1. La4Pd10In21 (C2/m): DFT-r2SCAN (remark: metallic, and in good metals electrons carry most of the heat) K/G 2.21, longitudinal speed of sound 3.99 km s⁻¹, S-wave velocity VS 2.12 km s⁻¹, average acoustic velocity 2.37 km s⁻¹, Debye temperature θD 252 K, theoretical minimum κL 0.59 W/m·K
2. C6H8N6 (C2/c): r2SCAN+rVV10 effective hole mass mh along the reciprocal axis a* 1.4 m0, mh* along b 6.5 m0, hole eff. mass (c direction) 10 m0
3. SrYRu2Si2 (P4mm): DFT-r2SCAN reflectance at 450 nm 38 %, reflectance at 550 nm 42 %, reflectance at 633 nm 40 %, reflectance at 650 nm 39 %
4. KCa4(BO3)3 (Ama2), interstitial H atom: DFT-HSE06 (+/-) transition level above the valence band 3.87 eV, (+/-) transition level below the conduction band 2.61 eV
5. MgCdSSe (010) (Pm), 14.6 Å slab: DFT-HSE06 calculated VBM–CBM gap 2.93 eV
6. AgGeSbO5 (C2/c), interstitial H atom, optimal growth conditions for forming the defect: r2SCAN with HSE06 band edges (remark: further charges may be stable) formation energy with the Fermi level at midgap 0.44 eV
7. NbIrPb (F-43m): AK13 signed birefringence (nε − nω) 0.000
8. Y3CoGa3Si2 (P-62m): DFT-r2SCAN Drude plasma energy ħΩ_p 2.81 eV, root mean square (RMS) electron velocity on the Fermi surface 4.98 ×10⁵ m/s, bulk resistivity × electron mean free path 32.5 ×10⁻¹⁶ Ω m², ħω_p,min 2.70 eV, ħω_p (max) 3.02 eV, ρ0λ along the best axis 26.9 ×10⁻¹⁶ Ω m²
9. NiPt6Zn5 (Immm): DFT-r2SCAN density of states at the Fermi level with spin-orbit coupling 0.35 per eV per atom, E_coh with spin-orbit coupling 4.08 eV per atom
10. ScMnRu2C (P4/mmm): DFT-r2SCAN G-modulus 105 GPa, Young's modulus 270 GPa, Poisson ratio (ν) 0.28, theoretical density 7.92 g/cm^3, bulk modulus B 205 GPa, elastic anisotropy (universal index) 0.68
11. LiCa2BiSe4 (P2/m): r2SCAN+rVV10 formation energy relative to the convex hull 49 meV per atom, cohesive energy 3.96 eV per atom, theoretical density 5.07 g/cm^3, DFT+SOC formation energy -1.492 eV per atom
12. ZnFeP2O7 (P-1): r2SCAN+U (remark: without LO-TO splitting) highest optical phonon frequency at Γ 1162 cm⁻¹
13. ZnHf4S8 (F-43m): r2SCAN+rVV10, from the optical spectrum plasma frequency of the Drude term 3.28 eV
14. thortveitite (scandium disilicate): DFT-r2SCAN scandium phonon band centre 285 cm⁻¹, silicon phonon band centre 589 cm⁻¹, oxygen phonon band centre 501 cm⁻¹
15. CTGS (catangasite): optB88-vdW lattice parameter a 8.146 Å, unit-cell edge length c 5.004 Å [lab value: a = 8.107, c = 4.982 Å (single crystal, single-crystal X-ray diffraction)]
16. I-42d copper indium telluride (001) deposited on I-42d cadmium tin arsenide (100), coincidence cell 2: r2SCAN+rVV10 min. cross-interface atomic distance 2.34 Å
17. AlGe5 (Cmmm): DFT-r2SCAN enthalpy of formation 0.02 eV per atom
18. GaAlN2 (Pna21), temperature: 300: derived from AMSET without the carriers' screening of phonons (r2SCAN's bands fitted to HSE06's, with spin-orbit coupling), and from the phonons' Boltzmann equation (r2SCAN) peak p-type ZT at 600 K with the lattice thermal conductivity scaled from 300 K 0.0116
19. BaPt2P (I41/amd): r2SCAN+rVV10 C11 156 GPa, C12 37.7 GPa, C13 72.5 GPa, C33 223 GPa, C44 13.3 GPa, C66 8.0 GPa
20. BaSrPtGa (R3m): r2SCAN+rVV10 Drude plasma energy ħΩ_p 3.33 eV, root mean square (RMS) electron velocity on the Fermi surface 3.82 ×10⁵ m/s, bulk resistivity × electron mean free path 18.5 ×10⁻¹⁶ Ω m², ħω_p,min 2.38 eV, ħω_p (max) 3.71 eV, ρ0λ along the best axis 15.5 ×10⁻¹⁶ Ω m²
21. Sr2Sn3O8 (C2/m): DFT-r2SCAN effective mass of electrons 0.37 m0
22. gallia (C2/m), Ge interstitial migration, β-phase, q=+2: DFT-HSE06 migration barrier Em in the [0 1 0] direction 0.83 eV
23. LaIrSn5 (P4/mmm): DFT-r2SCAN ρλ product along the least favorable axis 21.0 ×10⁻¹⁶ Ω m²
24. YS2Cl2 (P-1): r2SCAN+rVV10 enthalpy of formation -1.78 eV per atom